{"compound": "Cr2Co3Zn", "space_group": "P4/mmm, No. 123", "method": "r2SCAN", "electric field gradient Vzz at Cr [×10²¹ V/m²]": 0.48, "EFG asymmetry parameter η at the Cr site": 0.00, "magnitude of the Cr quadrupole coupling constant [MHz]": 1.74, "highest ν_NQR(Cr) [MHz]": 0.868, "electric field gradient Vzz at Zn [×10²¹ V/m²]": -2.44, "EFG asymmetry parameter η at the Zn site": 0.00}
{"compound": "Cs3RbRhO4", "space_group": "Cm, No. 8", "system": "+1.8% shear strain between [010] and [100]", "method": "mBEEF", "total magnetic moment per atom [μB/atom]": 0.33}
{"compound": "HgZn2Te3", "space_group": "P3m1, No. 156", "system": "+3.6% shear strain between [1-100] and [11-20]", "method": "Stillinger-Weber (force field)", "energy difference ΔE with respect to the unstrained lattice [meV per atom]": 2.476, "shear component of the stress tensor [GPa]": 0.727}
{"compound": "La3AlVSe7", "space_group": "P6_3, No. 173", "system": "at 600 K", "method": "r2SCAN+rVV10", "single-grain lattice thermal conductivity κl (a axis, 100 nm grain) [W/m·K]": 0.60, "lattice thermal conductivity along the b axis within a single 100 nm grain [W/m·K]": 0.60, "lattice thermal conductivity along the c axis within a single 100 nm grain [W/m·K]": 0.89}
{"compound": "HfVAl", "space_group": "Imma, No. 74", "method": "r2SCAN+SOC", "V orbital magnetic moment (spin quantization axis along b) [μ_B]": -0.063}
{"compound": "HfTaIr6", "space_group": "P4/mmm, No. 123", "method": "r2SCAN", "wavelength at the reflectance minimum [nm]": 700, "reflectance at the dip [%]": 47}
{"compound": "glassy Ge0.36Se0.25As0.2Te0.19", "method": "r2SCAN+rVV10", "remark": "a learned potential made the glass; this method failed its lab check; its conductivities tend to be low", "thermal conductivity at 100 K from Allen-Feldman theory [W/m·K]": 0.143, "thermal conductivity at 150 K from Allen-Feldman theory [W/m·K]": 0.152, "thermal conductivity at 200 K from Allen-Feldman theory [W/m·K]": 0.155, "thermal conductivity at 250 K from Allen-Feldman theory [W/m·K]": 0.157, "thermal conductivity at 400 K from Allen-Feldman theory [W/m·K]": 0.159, "thermal conductivity at 500 K from Allen-Feldman theory [W/m·K]": 0.160}
{"compound": "Ac2MgN2I2", "space_group": "I4/mmm", "method": "r2SCAN+rVV10", "CBM effective mass [m_e]": 0.52}
{"compound": "Ba2ZnTeO6", "space_group": "R-3m", "method": "a hybrid's calculation of manganese's light (HSE06 ΔSCF on r2SCAN+U's structure, scaled to measurement)", "luminescence energy of divalent manganese [eV]": 1.706}
{"compound": "PdPt3Cu6", "space_group": "P2_1/m, No. 11", "method": "r2SCAN", "electronic density of states N(EF) with SO coupling [per eV per atom]": 0.48}
{"compound": "GeVF5", "space_group": "C2/c, No. 15", "system": "(1 1 0) surface", "method": "r2SCAN", "surface energy γ [J/m^2]": 0.08}
{"compound": "Sr3Ga3Si2", "space_group": "Cmcm", "method": "r2SCAN", "stiffness matrix element C11 [GPa]": 108, "stiffness matrix element C12 [GPa]": 24.8, "stiffness matrix element C13 [GPa]": 28.1, "stiffness matrix element C22 [GPa]": 86.0, "stiffness matrix element C23 [GPa]": 27.3, "stiffness matrix element C33 [GPa]": 81.3}
{"compound": "Mg4Pt2PdAg", "space_group": "R-3m", "method": "LDA", "formation enthalpy [eV atom⁻¹]": -0.70}
{"compound": "cubic potassium bismuthide", "method": "r2SCAN+rVV10", "mean Bader atomic volume of potassium [Å^3]": 25.5, "mean Bader atomic volume of bismuth [Å^3]": 78.5}
{"compound": "MgV6O5F19", "space_group": "P1, No. 1", "method": "r2SCAN+U+rVV10", "calculated electronic band gap [eV]": 0.62}
{"compound": "Ba3Ti2O7", "space_group": "Fmm2, No. 42", "system": "Ba/Ti site exchange, charge: 0", "method": "r2SCAN", "defect formation energy E_form of a closely spaced antisite pair [eV]": 5.37}
{"compound": "CdAs2O6", "space_group": "P-31m", "system": "at 600 K", "method": "r2SCAN", "lattice contribution to the thermal conductivity [W/m·K]": 5.9, "κL (isotopically pure) [W/m·K]": 5.9, "lattice thermal conductivity at a crystallite size of 100 nm [W/m·K]": 4.9, "phonon thermal diffusivity [mm²/s]": 1.7, "constant-volume heat capacity [MJ/(m³ K)]": 3.37, "heat-capacity-weighted phonon–phonon linewidth in per cent of frequency": 2.1}
{"compound": "C6H10N3O6PZn", "space_group": "P-1", "system": "holes", "method": "HSE06+SOC", "remark": "The holes are so heavy that they may hop rather than move in bands, which the calculation assumes", "maximum power factor per unit relaxation time (PF/τ) at 300 K [×10¹⁰ W/(m K² s)]": 2.1, "maximum power factor per unit relaxation time (PF/τ) at 600 K [×10¹⁰ W/(m K² s)]": 1.6, "maximum power factor per unit relaxation time (PF/τ) at 900 K [×10¹⁰ W/(m K² s)]": 1.3}
{"compound": "Cs2InBiI6", "space_group": "Fm-3m", "system": "+1.5% biaxial strain in the (111) plane", "method": "TPSSh", "calculated electronic band gap [eV]": 1.07}
{"compound": "Y3Bi2Te", "space_group": "P-3m1, No. 164", "method": "r2SCAN+rVV10", "electric field gradient Vzz at Bi [×10²¹ V/m²]": 2.60, "EFG asymmetry parameter η at the Bi site": 0.00, "magnitude of the Bi quadrupole coupling constant [MHz]": 26.5, "highest ν_NQR(Bi) [MHz]": 4.42, "electric field gradient Vzz at Te [×10²¹ V/m²]": -3.19, "EFG asymmetry parameter η at the Te site": 0.00}
{"compound": "FrTlMnF5", "space_group": "Pmmm", "method": "Hartree-Fock", "mean atomic volume [Å^3/atom]": 23.9}
{"compound": "Ba2ScInS5", "space_group": "Cmc2_1, No. 36", "method": "r2SCAN+rVV10", "lattice vibrational free energy at 50 K [meV per atom]": 33, "lattice vibrational free energy at 100 K [meV per atom]": 29, "lattice vibrational free energy at 200 K [meV per atom]": 9, "lattice vibrational free energy at 298 K [meV per atom]": -20, "lattice vibrational free energy at 600 K [meV per atom]": -154, "lattice vibrational free energy at 1000 K [meV per atom]": -390}
{"compound": "Ca4AsTe2Br", "space_group": "P2/m, No. 10", "method": "HSE06", "calculated electronic band gap [eV]": 1.63}
{"compound": "GeSi2Se6", "space_group": "C2/c, No. 15", "method": "r2SCAN and r2SCAN+rVV10", "frequency of the highest polar LO mode [cm^-1]": 474}